Calculated properties

At the HSE06+D3 level, monoclinic PNBrCl in Cm ((2,2) superlattice) shows a calculated electronic band gap of 5.01 eV.
At the r2SCAN meta-GGA level, pyroxene-type BiGaO3(001) (terminated by half a plane of O over Ga) shows a change in distance of the outermost O atoms from the slab midplane on relaxation of -0.14 angstrom.
According to r2SCAN meta-GGA, monoclinic Y3Co in C2/m has a volume per atom of 27.0 Å³ per atom.
According to r²SCAN+rVV10, triclinic C17H16N2O3 in P-1 has a calculated Eg (direct) of 1.17 eV.
At the r2SCAN meta-GGA level, orthorhombic NiPt6Sb in Fmmm shows a magnitude of CQ(Sb) of 89.0 MHz and a highest zero-field quadrupole resonance frequency of the Sb nuclei of 26.1 MHz.
According to r2SCAN meta-GGA, monoclinic ScTa5C6 in C2/m has a spectral extent of optical hyperbolicity of 0.00 eV and a mean interband ε″ (800–2500 nm) of 28.
According to r2SCAN meta-GGA, orthorhombic Rb2PdO2 in Immm has a bulk modulus K of 60 GPa.
At the HSE06 hybrid DFT level, Y3ScO4Br4 in Amm2 shows a calculated Eg (direct) of 5.39 eV, a calculated E_gap with SO coupling of 5.11 eV and a calculated Eg^dir (with SOC) of 5.26 eV.
At the r²SCAN+rVV10 level, monoclinic BaPbHgO2Br2 in Cm shows a hole effective mass at 3 degrees from the crystallographic a direction of 1.4 m_e, a hole effective mass along [010] of 5.2 m_e and an effective mass of holes at 3° to the ab-plane normal of 5.8 m_e.
According to r²SCAN+U, trigonal NiPt2O6 in P-31m (remark: without LO-TO splitting) has a highest optical phonon frequency at Γ of 653 1/cm.
At the r²SCAN + spin-orbit coupling level, CB electrons in trigonal Pb3Ga3Ge2SbO14 in P321 shows a maximum power factor divided by relaxation time at 300 K of 3.1 ×10¹⁰ W/(m K² s), a maximum power factor divided by relaxation time at 600 K of 8.2 ×10¹⁰ W/(m K² s) and a maximum power factor divided by relaxation time at 900 K of 14 ×10¹⁰ W/(m K² s).
At the r2SCAN meta-GGA level, HfAl2Si in I-4m2 shows a volume per atom of 16.0 Å³ per atom.
At the r2SCAN meta-GGA level, hexagonal MgRh3B2 in P6/mmm shows an electric field gradient Vzz at B of -0.04 ×10²¹ V/m², a η of the EFG at B of 0.00, a magnitude of CQ(B) of 0.040 MHz and a highest zero-field quadrupole resonance frequency of the B nuclei of 0.020 MHz.
At the r²SCAN+rVV10 level, Ga3Se4 in P-43m shows a volume per atom of 25.3 Å³ per atom.
According to PET-MAD-S 1.6 (machine-learned potential), tetragonal Ti2VAg in P42/mmc has a softest optical mode frequency at q = 0 (negative if unstable) of 96.56 1/cm.
According to r²SCAN+rVV10, Cmc21 Sr2Nb2O7(010) on Fd-3m Ge(110), fit 2 has an ideal work of separation (W_sep) of 0.482 J m-2, a d_min (film–substrate) of 1.96 angstrom and an interface dipole potential of -0.902 eV.
At the r2SCAN meta-GGA level, NbRh on H-terminated diamond(110) shows an areal energy density of the interface of 1.31 J m-2.
According to r²SCAN + spin-orbit coupling, Ca2AcPaP4 in P2/m has a valence-band spin-splitting energy of 0.00 meV, a spin-splitting coefficient αVB of 0.00 eV Å, a SOC-induced conduction-band spin splitting of 0.00 meV and a conduction band spin splitting parameter αc of 0.00 eV Å.
According to TASK, KRb2InF4 in Pm has a directionally averaged hole effective mass (harmonic mean) of 1.205 m_e.
At the r2SCAN meta-GGA level, a self-trapped hole (STH) in epsilon-silver vanadium oxide in C2/m shows a stabilisation energy of the self-trapped state of 0.36 eV, an energy level above the valence band maximum of 0.84 eV, a distortion energy E_dist of 0.48 eV and a migration barrier of 0.15 eV.
According to SCAN, orthorhombic vanadium(III) oxide chloride in Pmmn (remark: in its own antiferromagnetic order) has a net magnetization of 0.00 μB per atom.
According to r2SCAN meta-GGA, cubic Cs2LiY(BH4)6 in Fm-3 has a position of the strongest infrared absorption band of 2303 1/cm, an intensity of the strongest infrared line of 3188 km/mol, a ΣI_IR of 14324 km/mol and a highest polar LO phonon frequency of 2510 1/cm.
According to r2SCAN meta-GGA, rhombohedral Sc4Ni2ZnGa in R-3m has an electric field gradient Vzz at Ni of -0.04 ×10²¹ V/m², an electric field gradient Vzz at Zn of -0.06 ×10²¹ V/m², a η of the EFG at Zn of 0.00, a magnitude of CQ(Zn) of 0.176 MHz, a highest zero-field quadrupole resonance frequency of the Zn nuclei of 0.053 MHz and an electric field gradient Vzz at Ga of -0.14 ×10²¹ V/m².
According to MACE-MPA-0 (machine-learned potential), monoclinic TiVPd4 in C2/m has a volume per atom of 15.0 Å³ per atom.
At the r2SCAN meta-GGA level, BaSi2 in P6/mmm shows an elastic stiffness c33 of 108.5 GPa, an elastic stiffness c44 of 48.55 GPa, a polycrystalline Poisson's ratio ν (Hill average) of 0.283, an aggregate compressional wave velocity VP of 4.648 km/s, a polycrystalline shear wave velocity of 2.558 km/s and a θD from elastic constants of 290.3 K. In the lab, BaSi2 (Pnma) shows a longitudinal speed of sound of 4.1 km/s (measured sound velocity) and a Debye temperature of 260 K.
According to HSE06 hybrid DFT, monoclinic SnGeSe3 in P21/c has a calculated largest energy gap near the Fermi level of 1.484 eV and a calculated HOMO-LUMO energy gap ΔEHL of 1.484 eV.
According to r2SCAN meta-GGA, the 119Sn Mössbauer spectrum of Sr2NiPt3Sn4 in P-4m2 has a ⟨δ⟩ relative to CaSnO3 or SnO2 of 1.70 mm/s.
At the r2SCAN meta-GGA level, La2ScSi2 in Immm shows an electric field gradient Vzz at La of -5.35 ×10²¹ V/m², a η of the EFG at La of 0.25, a magnitude of CQ(La) of 26.7 MHz, a highest zero-field quadrupole resonance frequency of the La nuclei of 5.68 MHz, an electric field gradient Vzz at Sc of 3.81 ×10²¹ V/m² and a η of the EFG at Sc of 0.50.
According to r2SCAN meta-GGA, tetragonal Mg5AuIn in P4/mmm has a minimum Mg–Au interatomic distance of 2.75 angstrom, a first-neighbor distance r(Mg–Mg) of 2.99 angstrom and a minimum Mg–In interatomic distance of 3.10 angstrom.
According to rVV10, trigonal Ti2SSeTe2 in P3m1 has a softest optical mode frequency at q = 0 (negative if unstable) of 22.30 1/cm.
At the HSE06, on the structure from r²SCAN+U level, rhombohedral AlMo(BO3)2 in R-3 shows an ε_inf of 3.54.
At the HSE06 hybrid DFT level, monoclinic K2AuCuTe2 in C2/m shows a calculated electronic band gap of 2.03 eV.